{"formula": "filled skutterudite ThFe4P12", "case": "p-type conduction", "xc": "r²SCAN + spin-orbit coupling", "remark": "The undoped crystal's own electrons and holes change the coefficient by 10 μV/K or more up to 10¹⁸ per cm³ at 900 K, and the second set's often at heavier doping and lower temperature too. Those values hang on the gap, and on giving electrons and holes the same relaxation time. r2SCAN usually makes a gap too narrow. HSE06 gives these bands a gap of 1.05 eV", "max. power factor/τ (T = 300 K) [×10¹⁰ W/(m K² s)]": 3.2, "max. power factor/τ (T = 600 K) [×10¹⁰ W/(m K² s)]": 10, "max. power factor/τ (T = 900 K) [×10¹⁰ W/(m K² s)]": 18}
{"formula": "Ni4Zn3Al", "sg": "P4/mmm, no. 123", "xc": "DFT-r2SCAN", "Ni 3d electron count per atom (filled states)": 9.0, "band center ε_3d − EF of occupied Ni states [eV]": -2.02, "Zn 3d electron count per atom (filled states)": 10, "band center ε_3d − EF of occupied Zn states [eV]": -7.50, "Al 3p electron count per atom (filled states)": 2.6, "band center ε_3p − EF of occupied Al states [eV]": -4.58}
{"formula": "KYP4O12", "sg": "P21", "xc": "DFT-r2SCAN", "hole mass along the b-axis [m_e]": 2.8, "mh* at 19° from [10−1] [m_e]": 6.7, "m* of holes at 23° from the normal to (100) [m_e]": 26}
{"formula": "La5RhAu2N", "sg": "Cmc21, no. 36", "xc": "DFT-r2SCAN", "EFG asymmetry parameter η at the Rh site": 1, "electric field gradient (EFG) Vzz at nitrogen nuclei [×10²¹ V/m²]": 1.26, "EFG asymmetry parameter η at the N site": 0.48, "magnitude of e²qQ/h at the N site [MHz]": 0.621, "maximum nitrogen nuclear quadrupole resonance (NQR) frequency [MHz]": 0.539}
{"formula": "MgB2C2", "sg": "Cmce, no. 64", "xc": "r²SCAN + spin-orbit coupling", "remark": "The undoped crystal's own electrons and holes change the coefficient by 10 μV/K or more up to 10¹⁸ per cm³ at 900 K, and the second set's often at heavier doping and lower temperature too. Those values hang on the gap, and on giving electrons and holes the same relaxation time. r2SCAN usually makes a gap too narrow. HSE06 gives these bands a gap of 1.85 eV", "thermopower S (undoped, T = 600 K) [μV/K]": -37, "thermopower S (undoped, T = 900 K) [μV/K]": -5}
{"formula": "PbB2Se2S2", "sg": "C2, no. 5", "xc": "PET-OMAD-S (machine-learned potential)", "compression modulus [GPa]": 47}
{"formula": "Zn3In2S6", "sg": "P3m1, no. 156", "xc": "r²SCAN+rVV10 and r²SCAN", "Fröhlich polaron constant α of conduction electrons": 0.491, "polaronic binding energy of a conduction electron [meV]": 16, "electron polaron effective mass [m_e]": 0.18}
{"formula": "CsNaTe", "sg": "P4/nmm, no. 129", "case": "I_Te, in the growth that favours it most", "xc": "r²SCAN+rVV10 with HSE06 band edges", "energy of formation for net charge +1 with the electron chemical potential at the VBM [eV]": -1.75, "energy of formation for net charge 0 with the electron chemical potential at the VBM [eV]": 1.08}
{"formula": "BaMo3(BO3)4", "sg": "C2, no. 5", "xc": "r²SCAN+U", "specific heat at constant volume at 298 K [J/(g K)]": 0.483}
{"formula": "BaFeAsO6", "sg": "P312", "case": "on the lattice of BaRuAsO6", "xc": "LDA (VWN)", "magnetic moment [Bohr magnetons per atom]": 0.3}
{"formula": "FeInAlF6", "sg": "C2, no. 5", "xc": "r²SCAN+U", "Fe 3d electron count per atom (filled states)": 6.1, "occupied Fe 3d band center relative to the valence band maximum [eV]": -3.28, "In 5s electron count per atom (filled states)": 1.9, "occupied In 5s band center relative to the valence band maximum [eV]": -1.60, "In 5p electron count per atom (filled states)": 0.3, "occupied In 5p band center relative to the valence band maximum [eV]": -5.37}
{"formula": "Ge7Si25", "sg": "P1", "case": "Sn on Ge's site, site 1a at 1.0 0.99 0.25, in the growth that favours it most", "xc": "r²SCAN with HSE06 band edges", "midgap formation energy [eV]": 0.53}
{"formula": "Ca3AsP", "sg": "P21/c", "case": "electrons", "xc": "HSE06 + spin-orbit coupling", "max. power factor/τ (T = 600 K) [×10¹⁰ W/(m K² s)]": 12}
{"formula": "ordered BeSn0.5Ge0.5P2", "sg": "I-4, no. 82", "case": "Be_Ge", "xc": "r²SCAN with HSE06 band edges", "remark": "further charges may be stable", "unpaired electron number in the q = -1 state": 1, "unpaired electron number in the q = -2 state": 0.00}
{"formula": "CuPt-ordered InGaP2", "sg": "R3m", "lab value": "InGaP2 (alloy, F-43m): highest zone-centre phonon 372 cm⁻¹ (infrared transmission)", "xc": "HSE06+D3", "remark": "without LO-TO splitting", "maximum zone-center phonon frequency (no LO-TO splitting) [1/cm]": 379}
{"formula": "Ag3NbS4", "sg": "P-43m, no. 215", "case": "Ti_Nb, in the growth that favours it most", "xc": "r²SCAN+rVV10 with HSE06 band edges", "remark": "further charges may be stable", "energy of formation for net charge 0 with the electron chemical potential at the VBM [eV]": 0.97, "energy of formation for net charge -1 with the electron chemical potential at the VBM [eV]": 1.34}
{"formula": "ordered ZrPtSn0.5Ge0.5", "sg": "Pm, no. 6", "xc": "DFT-r2SCAN", "calculated E_gap [eV]": 1.2}
{"formula": "La2AuAl2", "sg": "C2/m", "xc": "DFT-r2SCAN", "ΔHf [eV atom⁻¹]": -0.6}
{"formula": "VMo3Ge5Si3", "sg": "Pm", "case": "Al substituting for Ge (site 1 of 5), 1 in 10", "xc": "DFT-r2SCAN", "ΔE_sub [eV]": 0.1}
{"formula": "In3Te", "sg": "I4/mmm, no. 139", "xc": "r²SCAN+rVV10", "interband ε2 at 3 eV": 16, "interband ε2 at 5 eV": 3.8}
{"formula": "Hf2TlC", "sg": "P63/mmc, no. 194", "xc": "HSE06 + spin-orbit coupling", "Seebeck coefficient S (undoped, DOS scattering, 300 K) [μV/K]": -14, "Seebeck coefficient S (undoped, DOS scattering, 900 K) [μV/K]": -22}
{"formula": "NaLaCo4P4", "sg": "P4/mmm, no. 123", "xc": "DFT-r2SCAN", "average QTAIM charge of Na [e]": 0.83, "average QTAIM charge of La [e]": 1.53, "average QTAIM charge of Co [e]": 0.11, "average QTAIM charge of P [e]": -0.70}
{"formula": "C4H8Cl4O2Te", "sg": "Cmcm, no. 63", "xc": "r²SCAN + spin-orbit coupling", "SOC-induced valence-band spin splitting [meV]": 0.00, "k-linear spin-splitting coefficient of the valence band [eV Å]": 0.00, "spin splitting of the conduction band [meV]": 0.00, "SOC-induced spin-splitting parameter α (conduction band) [eV Å]": 0.00}
{"formula": "perovskite-type YRh3B", "sg": "Pm-3m, no. 221", "xc": "DFT-r2SCAN", "intensity reflection coefficient at 450 nm [%]": 63, "intensity reflection coefficient at 550 nm [%]": 54, "intensity reflection coefficient at 633 nm [%]": 55, "intensity reflection coefficient at 650 nm [%]": 55}